PuTe$_{6}$Th$_{2}$Tl$_{3}$ (C2/m) by r2SCAN+rVV10 -> energy above the convex hull 64 meV per atom, E$_{coh}$ 4.22 eV per atom, total DOS at the Fermi energy 0.43 per eV per atom, Sommerfeld parameter γ from the bare DOS at E$_{F}$ 12.1 mJ/(mol K²), volumetric mass density 8.13 g cm⁻³, ΔE$_{f}$ with SOC -0.964 eV per atom
B$_{7}$CoTa$_{3}$ (Cmcm) by DFT-r2SCAN -> energy above the convex hull 79 meV per atom, E$_{coh}$ 7.13 eV per atom, total DOS at the Fermi energy 0.34 per eV per atom, Sommerfeld parameter γ from the bare DOS at E$_{F}$ 8.8 mJ/(mol K²), volumetric mass density 11.43 g cm⁻³, ΔE$_{f}$ with SOC -0.591 eV per atom
CsCu$_{3}$MnSe$_{4}$ (P2$_{1}$/m) by DFT-r2SCAN -> energy above the convex hull 28 meV per atom, E$_{coh}$ 3.47 eV per atom, total DOS at the Fermi energy 0.32 per eV per atom, Sommerfeld parameter γ from the bare DOS at E$_{F}$ 6.75 mJ/(mol K²), volumetric mass density 5.23 g cm⁻³
NbNiSi$_{2}$ (P4/nmm) by PBEsol+DMFT -> γ 12.552 mJ/(mol K²)
VWN2 (Pmm2) by PET-OMAD-S (machine-learned potential) -> lowest zone-center optical phonon frequency (negative if imaginary) 201.2 cm^-1, average linear CTE at 300 K 5.678 ×10⁻⁶ K⁻¹, Grüneisen parameter at 300 K 1.728, C$_{p}$ at 300 K 74.72 J/(mol K), entropy at 298.15 K 64.12 J/(mol K)
Hf$_{2}$InRu$_{3}$ (P4/mmm) by DFT-r2SCAN -> energy above the convex hull 16 meV per atom, E$_{coh}$ 6.31 eV per atom, total DOS at the Fermi energy 0.35 per eV per atom, Sommerfeld parameter γ from the bare DOS at E$_{F}$ 4.98 mJ/(mol K²), volumetric mass density 12.85 g cm⁻³, ΔE$_{f}$ with SOC -0.645 eV per atom
NiPt (Pm-3m) by PBEsol+DMFT -> γ 15.156 mJ/(mol K²); vs experiment: Pt0.5Ni0.5 (alloy, disordered fcc, Fm-3m): Sommerfeld coefficient = 12.81 mJ/(mol K²) (polycrystal, disordered, low-temperature specific heat)
InNb$_{6}$Ti (Pm-3) by DFT-r2SCAN -> energy above the convex hull 21 meV per atom, E$_{coh}$ 5.76 eV per atom, total DOS at the Fermi energy 1.24 per eV per atom, Sommerfeld parameter γ from the bare DOS at E$_{F}$ 23.44 mJ/(mol K²), volumetric mass density 8.16 g cm⁻³
GaScSi (Cmcm) by DFT-r2SCAN -> energy above the convex hull 91 meV per atom, E$_{coh}$ 4.37 eV per atom, total DOS at the Fermi energy 0.49 per eV per atom, Sommerfeld parameter γ from the bare DOS at E$_{F}$ 3.48 mJ/(mol K²), volumetric mass density 4.52 g cm⁻³
α-MoSi2 (I4/mmm) by DFT-r2SCAN -> average atomic volume at 300 K 13.47 Å3/atom, density at 300 K 6.25 g cm⁻³, B$_{static}$ 218 GPa, bulk modulus B at 0 K 213 GPa, bulk modulus B at 300 K 211 GPa, C$_{p}$(300 K) 64.2 J/(mol K); vs experiment: volume = 13.42 Å³/atom (diffraction), density = 6.24 g/cm³ (C11, tetragonal, X-ray), bulk modulus = 188.7 GPa (tetragonal, 298 K, sample density 5.966 g/cm3, about 95% dense), heat capacity = 64.14 J/(mol K) (300 K)
Co$_{3}$Nb$_{4}$Rh (Fmm2) by PBEsol+DMFT -> γ 26.224 mJ/(mol K²)
TiTaNi2Al2Si2 (Pmm2) by PBEsol+DMFT -> γ 20.208 mJ/(mol K²)
AsISe (P2$_{1}$/c) by r2SCAN+rVV10 -> vibrational entropy at 50 K 26.4 J/(mol K), vibrational entropy at 100 K 59.1 J/(mol K), vibrational entropy at 200 K 103.5 J/(mol K), vibrational entropy at 298 K 131.7 J/(mol K), vibrational entropy at 600 K 183.0 J/(mol K), vibrational entropy at 1000 K 221.1 J/(mol K)
N$_{6}$TiY$_{5}$ (C2/m) by DFT-r2SCAN -> energy above the convex hull 83 meV per atom, E$_{coh}$ 6.37 eV per atom, total DOS at the Fermi energy 0.15 per eV per atom, Sommerfeld parameter γ from the bare DOS at E$_{F}$ 4.3 mJ/(mol K²), volumetric mass density 5.85 g cm⁻³
InRhRuSn (Pmmm) by DFT-r2SCAN -> energy above the convex hull 84 meV per atom, E$_{coh}$ 4.61 eV per atom, total DOS at the Fermi energy 0.40 per eV per atom, Sommerfeld parameter γ from the bare DOS at E$_{F}$ 3.72 mJ/(mol K²), volumetric mass density 11.02 g cm⁻³, ΔE$_{f}$ with SOC -0.262 eV per atom
CrIrPtV (Pmmm) by DFT-r2SCAN -> energy above the convex hull 75 meV per atom, E$_{coh}$ 5.71 eV per atom, total DOS at the Fermi energy 0.76 per eV per atom, Sommerfeld parameter γ from the bare DOS at E$_{F}$ 7.16 mJ/(mol K²), volumetric mass density 14.62 g cm⁻³, ΔE$_{f}$ with SOC -0.463 eV per atom
RhCu7 (P2/m) by PBEsol+DMFT -> γ 10.216 mJ/(mol K²)
OY$_{3}$Zr (Pm-3m) by DFT-r2SCAN -> lowest zone-center optical phonon frequency (negative if imaginary) 121.1 cm^-1, average linear CTE at 300 K 10.86 ×10⁻⁶ K⁻¹, Grüneisen parameter at 300 K 1.409, C$_{p}$ at 300 K 123.15 J/(mol K), entropy at 298.15 K 178.65 J/(mol K)
La$_{2}$O$_{2}$Sn$_{3}$Y$_{4}$ (I4/mmm) by DFT-r2SCAN -> energy above the convex hull 48 meV per atom, E$_{coh}$ 5.36 eV per atom, total DOS at the Fermi energy 0.44 per eV per atom, Sommerfeld parameter γ from the bare DOS at E$_{F}$ 11.3 mJ/(mol K²), volumetric mass density 5.99 g cm⁻³, ΔE$_{f}$ with SOC -1.746 eV per atom
AlAu$_{8}$Sn$_{2}$ (C2/m) by DFT-r2SCAN -> energy above the convex hull 63 meV per atom, E$_{coh}$ 3.49 eV per atom, total DOS at the Fermi energy 0.35 per eV per atom, Sommerfeld parameter γ from the bare DOS at E$_{F}$ 9.2 mJ/(mol K²), volumetric mass density 14.08 g cm⁻³, ΔE$_{f}$ with SOC -0.083 eV per atom
iron-cobalt-zirconium-boron metallic glass (56 at.% Fe, 20 at.% Co, 13 at.% Zr and 11 at.% B) by DFT-r2SCAN (remark: a learned potential made the glass) -> vibrational entropy (300 K) 3.40 k_B per atom, energy of zero-point motion 41.2 meV per atom
LaPtIn6 (P4/mmm) by DFT-r2SCAN -> energy above the convex hull 48 meV per atom, E$_{coh}$ 3.49 eV per atom, total DOS at the Fermi energy 0.29 per eV per atom, Sommerfeld parameter γ from the bare DOS at E$_{F}$ 5.52 mJ/(mol K²), volumetric mass density 8.43 g cm⁻³, ΔE$_{f}$ with SOC -0.488 eV per atom
Al₄MnY (Pmma) by DFT-r2SCAN -> energy above the convex hull 69 meV per atom, E$_{coh}$ 3.98 eV per atom, total DOS at the Fermi energy 0.32 per eV per atom, Sommerfeld parameter γ from the bare DOS at E$_{F}$ 4.56 mJ/(mol K²), volumetric mass density 3.95 g cm⁻³
YbOBr (ytterbium oxybromide) (P4/nmm) by r2SCAN+rVV10 -> vibrational entropy at 50 K 13.5 J/(mol K), vibrational entropy at 100 K 36.6 J/(mol K), vibrational entropy at 200 K 71.4 J/(mol K), vibrational entropy at 298 K 96.0 J/(mol K), vibrational entropy at 600 K 144.6 J/(mol K), vibrational entropy at 1000 K 181.8 J/(mol K)